First-principles data

Compound; Space group; System; Functional; Remark; Result; expt.
B2 CoGa; Pm-3m; +1% biaxial strain in the (111) plane; PBEsol+DMFT; -; "max. long-lived d moment (PM state) 0.221 Bohr magnetons; maximum short-time (τ = 0) d-shell moment 1.377 Bohr magnetons; quasiparticle mass renormalisation 1.507"; -
orthorhombic LaCuNiGe2 (lanthanum copper nickel germanide); Cmme; point defect Si_Ge (5-fold site), 1 in 12; PET-OMat-S (machine-learned potential); -; substitution energy -0.03 eV; -
monoclinic V2F7 (vanadium fluoride); C2/c; -; r2SCAN+U; -; "shear modulus μ 19.3 GPa; Young modulus 46.8 GPa; Poisson's ratio 0.21; mass per unit volume 3.03 g/cm3; K 9.1 GPa; universal anisotropy index A^U 11"; -
monoclinic CuNbO3 (copper niobium oxide); P2_1/c; -; r2SCAN; -; "energy above the convex hull 73 meV per atom; atomization energy per atom 5.87 eV/atom; mass per unit volume 6.14 g/cm3"; -
orthorhombic intermetallic WPt; Pmma; -; r2SCAN; -; "ωp (E ∥ a) 5.3 eV; Drude plasma frequency along b 6.6 eV; ħω_p,c 3.1 eV"; -
ScTi5; P-62m; -; r2SCAN; -; "unscreened free-carrier plasma energy ħω_p 2.69 eV; lowest unscreened intraband plasma energy over electric-field directions 2.49 eV; lowest-energy plasmon 8.95 eV; opaque-surface solar absorptance α_sol 41 %; light transmittance τv of a 10 nm layer 16 %; width of the hyperbolic region 0.00 eV"; -
tetragonal intermetallic Co4Rh; I4/m; -; PBEsol; -; magnetic moment 1.49 μB per atom; -
cubic BaCeO3 (barium cerium oxide); Pm-3m; -; r2SCAN; "has imaginary modes; without LO-TO splitting"; highest-frequency Γ mode without LO–TO splitting 440 cm⁻¹; -
monoclinic Cu2NiAsO6; C2/c; -; r2SCAN+U; -; cell volume per atom 9.9 Å³/atom; -
monoclinic MgNiP4O12; C2/c; -; r2SCAN+U; -; ΔHf -2.46 eV/atom; -
tetragonal SrCoRhAs2 (strontium cobalt rhodium arsenide); I-4m2; -; r2SCAN; -; "Vzz at the Sr nucleus -1.97 ×10²¹ V/m²; η of the EFG at Sr 0.03; Sr quadrupolar coupling constant CQ (absolute value) 14.5 MHz; highest NQR transition frequency for Sr 2.42 MHz; Vzz at the Co nucleus 0.99 ×10²¹ V/m²; η of the EFG at Co 0.03"; -
trigonal Ca2Bi2Se5 (calcium bismuth selenide); P-3m1; point defect Li_Ca; DD-RSH-CAM; -; "E(0/-) - E_VBM 0.01 eV; E_CBM - E(0/-) 1.51 eV"; -
MoP2; C2/m; -; r2SCAN; -; "reflectance at a wavelength of 450 nm 44 %; reflectance at a wavelength of 550 nm 46 %; reflectance at a wavelength of 633 nm 46 %; reflectance at a wavelength of 650 nm 45 %"; -
CdSnP2(110) grown on AlInP2(112) [zincblende (110)], fit 3; -; -; r2SCAN+rVV10 with HSE06 band edges; not checked against measurements; "valence band offset of CdSnP2 with respect to AlInP2 0.32 eV; conduction band offset of CdSnP2 with respect to AlInP2 -0.67 eV"; -
tetragonal LiScO2 (lithium scandium oxide); I4_1/amd; point defect O_i, in the growth that favours it most; r2SCAN with HSE06 band edges; -; "E_form at the VBM (q = +2) 1.17 eV; E_form at the VBM (q = +1) 1.61 eV; E_form at the VBM (q = 0) 2.50 eV; E_form at the VBM (q = -1) 5.87 eV; E_form at the VBM (q = -2) 9.06 eV"; -
AgMgAsO4; I-4; N on O's site, in equilibrium with the phases into which the crystal would decompose; r2SCAN with HSE06 band edges; further charges may be stable; formation energy with the Fermi level at midgap 4.32 eV; -
monoclinic MnPtSbO6; Pc; -; r2SCAN+U; -; "effective mass of conduction electrons along a direction inclined 21° to the reciprocal lattice vector a* 0.96 m₀; electron effective mass me* at 2° to [10−1] 1.6 m₀; effective mass of electrons along the crystallographic b axis 3.1 m₀"; -
La2Pt4Sn3Ge; P-4m2; -; r2SCAN; -; "number of electrons in occupied 4p states per Ge atom 2.8; Ge 4p-band center vs. EF (occupied states) -3.51 eV"; -
L12 AuCu3; Pm-3m; +3.6% shear strain between [001] and [110]; vdW-DF3-opt2; -; "electronic density of states near the Fermi level (within about 0.2 eV) 0.293 states/eV per atom; ⟨vF⟩ 8.619 10⁵ m/s; E_strain 2.809 meV per atom; shear stress τ 2.382 GPa"; -
tetragonal intermetallic Mg3Ga; I4/mmm; -; r2SCAN; -; "4s-projected local density of states at the Fermi level per eV per gallium atom 0.054; 4p-projected local density of states at the Fermi level per eV per gallium atom 0.56"; -
orthorhombic Li2FeBr4 (lithium iron bromide); Cmmm; (110) surface plane, top layer a half-occupied layer of Li, then 2 Br, from the bulk band edges; r2SCAN+U; -; VBM depth below vacuum 5.84 eV; -
tetradymite Bi2Te2S; -; electrons; HSE06 with spin–orbit coupling; -; "Seebeck coefficient S at T = 900 K and doping concentration 1e+19 cm⁻³ -132 μV/K; Seebeck coefficient S at T = 900 K and doping concentration 1e+20 cm⁻³ -104 μV/K"; -
rock-salt BaSe; Fm-3m; interstitial Se; r2SCAN+rVV10 with HSE06 band edges; -; "number of unpaired spins in charge state +2 0.00; number of unpaired spins in charge state +1 1; number of unpaired spins in charge state 0 0.00; number of unpaired spins in charge state -2 0.00"; -
tetragonal CeFe9Si4 (cerium iron silicide); I4/mcm; -; r2SCAN; -; magnetic moment 1.44 μB per atom; saturation moment per atom 0.4071 μB (tetragonal, ordered NaZn13-derived, 10 K, SQUID magnetometry at 7 T)
SrHAsO4·H2O; Pbca; -; r2SCAN; -; "mean Bader charge on strontium atoms 1.71 e; mean Bader charge on hydrogen atoms 0.63 e; mean Bader charge on arsenic atoms 2.80 e; mean Bader charge on oxygen atoms -1.28 e"; -
tetragonal ZrAgGe2 (zirconium silver germanide); P4/nmm; -; MACE-MPA-0 (machine-learned potential); -; lowest optical-branch frequency at the BZ center (negative for an imaginary mode) 69.28 cm⁻¹; -
monoclinic Li5GaS4 (lithium gallium sulfide); P2_1/m; -; r2SCAN; -; "shear modulus μ 16.5 GPa; Young modulus 42.9 GPa; Poisson's ratio 0.30; mass per unit volume 2.30 g/cm3; K 35.3 GPa; universal anisotropy index A^U 3.5"; -
tetragonal intermetallic Ba2Cu; I4/mmm; -; r2SCAN+rVV10; -; "width of the hyperbolic region 0.00 eV; mean interband ε″ (800–2500 nm) 24"; -
monoclinic HfZrSi4C6; Cm; +2% biaxial strain in the (001) plane; PBEsol; -; computed minimum direct band gap 0.390 eV; -
tetragonal SrPt2SbAs; P4/nmm; -; r2SCAN; -; "ε′(633 nm) -5.5; imaginary part of the relative permittivity at 633 nm 11"; -
hexagonal intermetallic Mg3PdIn3; P6_3/mmc; -; r2SCAN; -; "λ at the reflectance dip 630 nm; dip reflectance 74 %"; -
YMgNiCu; F-43m; -; r2SCAN; -; "ε′(633 nm) -8.3; imaginary part of the relative permittivity at 633 nm 13"; -